Computed values

When Ce$_{3}$Te$_{4}$ (I$\bar{4}$3d) is calculated with vdW-DF2, the DOS near E$_{F}$ (about ±0.4 eV) is 2.153 states/eV per atom, the near-E$_{F}$ spin polarization is 83.18 % and the largest on-site spin moment is 1.170 μB. When Ce3Te4 (I-43d) is measured, the ordered moment is 0.66 μB (for Ce, 1.5 K, neutron powder diffraction).

We ran DFT-PBEsol on BaSr$_{3}$Sn$_{2}$S$_{8}$ (C2) and found that its electron band mass is 0.42 m₀.

We ran DFT-r2SCAN on HfVNi$_{2}$Cu$_{2}$Al$_{2}$ (P$\bar{4}$m2) and found that its V$_{zz}$ at the Cu nucleus is -0.10 ×10²¹ V/m², its Cu quadrupolar asymmetry parameter η$_{Q}$ is 0.15, its Cu quadrupolar coupling constant C$_{Q}$ (absolute value) is 0.553 MHz and its highest-frequency Cu NQR line is 0.278 MHz.

We ran r²SCAN+rVV10 on InBi (P4/nmm) and found that its Im ε$_{inter}$ at ħω = 3 eV is 15 and its Im ε$_{inter}$ at ħω = 5 eV is 5.6.

We ran r²SCAN+rVV10 on NbBr$_{4}$ (C2/m) and found that its average second-order on-site IFC of Nb atoms is 236 N/m and its average second-order on-site IFC of Br atoms is 91 N/m.

When Ni$_{4}$CuZn (Cmmm) is calculated with DFT-r2SCAN, the atomic volume is 11.0 Å3/atom.

When VCrCo$_{2}$Si$_{2}$ (P2$_{1}$/m) is calculated with DFT-r2SCAN, the formation energy is -0.45 eV/atom.

When MgRu$_{2}$Si$_{2}$ (I4/mmm) is calculated with DFT-r2SCAN, the elastic tensor component C$_{11}$ is 252 GPa, the elastic tensor component C$_{12}$ is 140 GPa, the elastic tensor component C$_{13}$ is 106 GPa, the elastic tensor component C$_{33}$ is 230 GPa, the elastic tensor component C$_{44}$ is 36.0 GPa and the elastic tensor component C$_{66}$ is 111 GPa.

We ran r²SCAN+rVV10 and r²SCAN on Ag$_{2}$HgSiTeS$_{3}$ (Cm) and found that its elastic tensor component C$_{44}$ is 21.5 GPa, its elastic tensor component C$_{55}$ is 16.1 GPa, its elastic tensor component C$_{66}$ is 9.1 GPa, its elastic tensor component C$_{15}$ is 0.4 GPa, its elastic tensor component C$_{25}$ is 1.7 GPa and its elastic tensor component C$_{35}$ is 0.9 GPa.

We ran DFT-r2SCAN on Mn$_{12}$Ge$_{5}$ (I4/m) and found that its atomic volume is 15.7 Å3/atom.

We ran rVV10 on TiSe$_{3}$ (Cmcm) and found that its formation energy is -0.78 eV/atom.

When Y$_{3}$Au$_{3}$Zn$_{8}$ (C2/m) is calculated with DFT-r2SCAN, the formation energy is -0.53 eV/atom.

We ran r²SCAN+rVV10 on BaLaSb (P4/nmm) (remark: the magnetic order is undecided) and found that its net magnetization is 0.50 μB per atom.

We ran DFT-r2SCAN on PtCuZn$_{3}$ (C2/c) and found that its spectral width of the indefinite-permittivity range is 0.00 eV and its average interband dielectric loss factor ε″ over the 800–2500 nm band is 39.

When LaPd$_{5}$Si$_{2}$ (Immm) is calculated with DFT-r2SCAN, the CIELAB lightness is 79, the CIELAB a* is 1, the CIELAB b* (+ yellow, − blue) is 5 and the C* (CIELAB color) is 5.

We ran DFT-r2SCAN on Sc$_{4}$PtNi$_{2}$Ge (R$\bar{3}$m) and found that its volumetric mass density is 6.944 g/cm3, its mean NN distance is 2.778 Å, its lattice parameter along the a axis is 4.565 Å, its cell length c is 22.45 Å and its average nearest-neighbor distance at the 14-coordinate Ge site is 2.980 Å.

When the (100) SrCaHgP$_{2}$ surface (Cmc2$_{1}$) (8.5 Å film) is calculated with DFT-PBEsol, the surface formation energy is 1.00 J m⁻².

We ran DFT-r2SCAN on YV2Ge2 (I4/mmm) and found that its Im ε$_{inter}$ at ħω = 3 eV is 12 and its Im ε$_{inter}$ at ħω = 5 eV is 10.

When PdAgAl$_{2}$ (P4/mmm) is calculated with DFT-r2SCAN, the number of 4d electrons per palladium atom in filled states is 9.4, the occupied Pd 4d band center relative to the Fermi level is -4.36 eV, the number of 4d electrons per silver atom in filled states is 9.7, the occupied Ag 4d band center relative to the Fermi level is -6.22 eV, the number of 3p electrons per aluminum atom in filled states is 2.4 and the occupied Al 3p band center relative to the Fermi level is -4.38 eV.

When MgCdInCl5 (C2/c) is calculated with r²SCAN+rVV10, the energy above hull (E$_{hull}$) is 68 meV/atom, the E$_{coh}$ per atom is 3.11 eV/atom and the volumetric mass density is 3.36 g/cm3.

When Ba$_{6}$BiAs$_{2}$Br$_{3}$ (C2/m) is calculated with r²SCAN+rVV10, the energy above hull (E$_{hull}$) is 26 meV/atom, the E$_{coh}$ per atom is 4.03 eV/atom, the volumetric mass density is 4.97 g/cm3 and the formation energy with SOC is -1.817 eV/atom.

We ran r²SCAN+rVV10 on a film of AlB2-type YSi$_{2}$ (10$\bar{1}$0) on orthorhombic Bi$_{2}$O$_{2}$S (110), fit 3 and found that its minimum atom–atom distance between film and substrate is 1.72 Å and its dipole-induced potential shift at the interface is 1.31 eV.

When Fm-3m LaP(100) on F-43m CdSe(100) is calculated with r²SCAN+rVV10 with HSE06 band edges, the valence band offset of the film with respect to the substrate is 0.85 eV and the conduction band offset of the film with respect to the substrate is -0.47 eV.

We ran r²SCAN+rVV10 with HSE06 band edges on a niobium monovacancy (VNb) in Nb$_{2}$Se$_{9}$ (P$\bar{1}$) (site 2i at 0.41 0.4 0.36) (remark: further charges may be stable) and found that its (0/-1) level relative to the valence band maximum is 0.70 eV and its (0/-1) level's depth below the conduction band minimum is 0.78 eV.